Values from experiment

When CeRuPO (P4/nmm, 8 atoms per cell, powder) is measured, the volume of the unit cell is 133.8 Å³, or 16.73 Å³ per atom. When K2VAgSe4 (Fddd, Z = 8, diffraction) is measured, the volume of the unit cell is 1835 Å³, or 28.67 Å³ per atom. Researchers measured YCu2Bi2Se2O4 (I4/mmm, Z = 2, diffraction) and found that its volume of the unit cell is 364.8 Å³, or 16.58 Å³ per atom. Researchers measured SnSe (NaCl type, Fm-3m, Z = 4) and found that its volume of the unit cell is 218.5 Å³, or 27.31 Å³ per atom.